DFT results

| Formula | Space group | System | Method | Remark | Result | experiment |
|---|---|---|---|---|---|---|
| β-Y2Si2O7 | C2/m | - | PET-OMAD-S (machine-learned potential) | - | GH 59.33 GPa; Young's modulus E in the Hill approximation 156.0 GPa; maximum phonon frequency at Γ (simulation cell) 1053 1/cm; νH 0.315; longitudinal sound speed in the polycrystalline material 7.381 km s⁻¹; transverse wave speed cT in a polycrystalline solid 3.836 km s⁻¹ | shear modulus = 65 GPa, Young's modulus = 170 GPa, Poisson's ratio = 0.32 |
| PtCo3 | Pm-3m | - | MACE-MPA-0 (machine-learned potential) | - | GH 115.6 GPa; Young's modulus E in the Hill approximation 294.3 GPa; elastic stiffness constant C11 326.6 GPa; elastic stiffness constant C12 161.1 GPa; elastic stiffness constant C44 144.5 GPa; maximum phonon frequency at Γ (simulation cell) 190.9 1/cm | - |
| ordered Ba0.5Sr0.5AgSb | P-3m1, trigonal | - | PET-MAD-S 1.6 (machine-learned potential) | - | GH 26.60 GPa; Young's modulus E in the Hill approximation 65.78 GPa; elastic stiffness constant C11 100.9 GPa; elastic stiffness constant C12 31.46 GPa; elastic stiffness constant C13 22.71 GPa; elastic stiffness constant C33 47.41 GPa | - |
| C2H16Ga9N | P21 | - | PET-OMat-S+D3(BJ) (machine-learned potential) | - | GH 6.43 GPa; Young's modulus E in the Hill approximation 15.24 GPa; νH 0.185 | - |
| BaSrSe2O8 | P-3m1 | on the lattice of BaSrS2O8 | GGA-PBEsol | - | GH 18.73 GPa; Young's modulus E in the Hill approximation 51.98 GPa; elastic stiffness constant C11 107.4 GPa; elastic stiffness constant C12 67.68 GPa; elastic stiffness constant C13 58.22 GPa | - |
| V2W4C3N3 | P3m1 | - | PET-OMat-S (machine-learned potential) | - | GH 207.9 GPa; Young's modulus E in the Hill approximation 519.9 GPa; elastic stiffness constant C11 634.6 GPa; elastic stiffness constant C12 192.3 GPa; elastic stiffness constant C13 180.5 GPa; elastic stiffness constant C33 755.1 GPa | - |
| Li3SbS3Te | R3m | - | SevenNet-0 (machine-learned potential) | - | GH 4.18 GPa; Young's modulus E in the Hill approximation 10.94 GPa; elastic stiffness constant C11 14.90 GPa; elastic stiffness constant C12 5.81 GPa; elastic stiffness constant C13 7.66 GPa; elastic stiffness constant C33 13.90 GPa | - |
| Al6GaCuLa2 | P4mm, tetragonal | - | PET-OMat-S (machine-learned potential) | - | GH 44.13 GPa; Young's modulus E in the Hill approximation 110.6 GPa; elastic stiffness constant C11 125.8 GPa; elastic stiffness constant C12 37.56 GPa; elastic stiffness constant C13 57.90 GPa; elastic stiffness constant C33 113.8 GPa | - |
| NbNaCs2OCl5 | I4mm, tetragonal | - | SevenNet-0 (machine-learned potential) | - | GH 9.45 GPa; Young's modulus E in the Hill approximation 24.34 GPa; elastic stiffness constant C11 26.48 GPa; elastic stiffness constant C12 13.81 GPa; elastic stiffness constant C13 13.40 GPa; elastic stiffness constant C33 40.88 GPa | - |
| ordered CSi1.5Ge2.5 | R3m, rhombohedral | - | PET-OMAD-S (machine-learned potential) | - | GH 56.71 GPa; Young's modulus E in the Hill approximation 142.2 GPa; elastic stiffness constant C11 163.3 GPa; elastic stiffness constant C12 48.56 GPa; elastic stiffness constant C13 57.48 GPa; elastic stiffness constant C33 221.5 GPa | - |
| Co4TiGe3 | I4/mmm, tetragonal | - | r²SCAN | doubtful | GH 52.30 GPa; Young's modulus E in the Hill approximation 143.3 GPa; elastic stiffness constant C11 276.5 GPa; elastic stiffness constant C12 136.2 GPa; elastic stiffness constant C13 136.9 GPa; elastic stiffness constant C33 279.0 GPa | - |
| YZnPb | P63/mmc | - | PET-OMAD-S (machine-learned potential) | - | GH 37.31 GPa; Young's modulus E in the Hill approximation 92.75 GPa; elastic stiffness constant C11 119.2 GPa; elastic stiffness constant C12 43.84 GPa; elastic stiffness constant C13 41.05 GPa; elastic stiffness constant C33 70.30 GPa | - |
| NiPt2Fe3 | C2/m, monoclinic | - | EAM (force field) | - | GH 42.60 GPa; Young's modulus E in the Hill approximation 118.1 GPa; νH 0.386; longitudinal sound speed in the polycrystalline material 4.026 km s⁻¹; transverse wave speed cT in a polycrystalline solid 1.734 km s⁻¹; Debye temperature ΘD from the average sound velocity 254.5 K | - |
| SrH2SnO2BrCl | Cm, monoclinic | - | MACE-MPA-0 (machine-learned potential) | - | GH 9.09 GPa; Young's modulus E in the Hill approximation 24.30 GPa; νH 0.337; longitudinal sound speed in the polycrystalline material 3.084 km s⁻¹; transverse wave speed cT in a polycrystalline solid 1.528 km s⁻¹; Debye temperature ΘD from the average sound velocity 191.5 K | - |
| Cu4NiCa | P-6m2, hexagonal | - | SevenNet-0 (machine-learned potential) | - | GH 40.13 GPa; Young's modulus E in the Hill approximation 106.5 GPa; elastic stiffness constant C11 140.7 GPa; elastic stiffness constant C12 71.04 GPa; elastic stiffness constant C13 77.45 GPa; elastic stiffness constant C33 204.6 GPa | - |
| Ca2Rh3Co | R-3m | - | PET-OMat-S (machine-learned potential) | - | GH 44.10 GPa; Young's modulus E in the Hill approximation 116.3 GPa; elastic stiffness constant C11 180.9 GPa; elastic stiffness constant C12 72.33 GPa; elastic stiffness constant C13 69.53 GPa; elastic stiffness constant C33 175.8 GPa | - |
| Nb2RuAl3 | P63/mmc | - | MACE-MPA-0 (machine-learned potential) | - | GH 70.76 GPa; Young's modulus E in the Hill approximation 182.1 GPa; elastic stiffness constant C11 229.0 GPa; elastic stiffness constant C12 88.74 GPa; elastic stiffness constant C13 102.2 GPa; elastic stiffness constant C33 238.8 GPa | - |
| ordered Sn0.2Si0.8C | Cm, monoclinic | - | PET-OMat-S (machine-learned potential) | - | GH 152.9 GPa; Young's modulus E in the Hill approximation 359.3 GPa; νH 0.175; empirically estimated Vickers hardness 23.08 GPa; longitudinal sound speed in the polycrystalline material 9.608 km s⁻¹; transverse wave speed cT in a polycrystalline solid 6.029 km s⁻¹ | - |
| NaTaBr6 | C2/m | - | PET-OMat-S+D3(BJ) (machine-learned potential) | - | GH 5.70 GPa; Young's modulus E in the Hill approximation 14.74 GPa; νH 0.293 | - |
| Ag5HCl4 | I4/mmm | - | GGA-PBEsol | - | GH 6.79 GPa; Young's modulus E in the Hill approximation 19.33 GPa; elastic stiffness constant C11 67.58 GPa; elastic stiffness constant C12 54.16 GPa; elastic stiffness constant C13 32.58 GPa; elastic stiffness constant C33 39.81 GPa | - |
| Al3Co3Nb2TaLi3 | Imm2, orthorhombic | - | GGA-PBEsol | - | GH 103.5 GPa; Young's modulus E in the Hill approximation 254.8 GPa; maximum phonon frequency at Γ (simulation cell) 514.1 1/cm; mixing enthalpy with respect to F-43m LiTaCoAl and F-43m LiNbCoAl -0.304 meV/atom; νH 0.231; longitudinal sound speed in the polycrystalline material 6.508 km s⁻¹ | - |
| AuRhSe2 | P63/mmc | - | N12 | - | GH 25.58 GPa; Young's modulus E in the Hill approximation 70.20 GPa; elastic stiffness constant C11 114.3 GPa; elastic stiffness constant C12 51.51 GPa; elastic stiffness constant C13 78.33 GPa | - |
| Ag2Cu3Sr | P6/mmm, hexagonal | - | SevenNet-0 (machine-learned potential) | - | GH 25.57 GPa; Young's modulus E in the Hill approximation 68.51 GPa; elastic stiffness constant C11 94.94 GPa; elastic stiffness constant C12 48.64 GPa; elastic stiffness constant C13 56.94 GPa; elastic stiffness constant C33 142.0 GPa | - |
| AgLi2AsS4 | I-42m, tetragonal | - | PET-OMat-S (machine-learned potential) | - | GH 14.71 GPa; Young's modulus E in the Hill approximation 38.87 GPa; elastic stiffness constant C11 54.25 GPa; elastic stiffness constant C12 35.13 GPa; elastic stiffness constant C13 27.56 GPa; elastic stiffness constant C33 42.53 GPa | - |
| ordered In0.8Ga0.2P0.6Sb0.4 | Imm2, orthorhombic | - | PET-OMat-S (machine-learned potential) | - | GH 25.99 GPa; Young's modulus E in the Hill approximation 66.35 GPa; νH 0.276; empirically estimated Vickers hardness 3.925 GPa; longitudinal sound speed in the polycrystalline material 4.118 km s⁻¹; transverse wave speed cT in a polycrystalline solid 2.290 km s⁻¹ | - |
| Sn3Ag2Se8 | C2/m, monoclinic | - | GGA-PBEsol | - | GH 13.53 GPa; Young's modulus E in the Hill approximation 37.04 GPa; νH 0.369; longitudinal sound speed in the polycrystalline material 3.272 km s⁻¹; transverse wave speed cT in a polycrystalline solid 1.490 km s⁻¹; Debye temperature ΘD from the average sound velocity 170.5 K | - |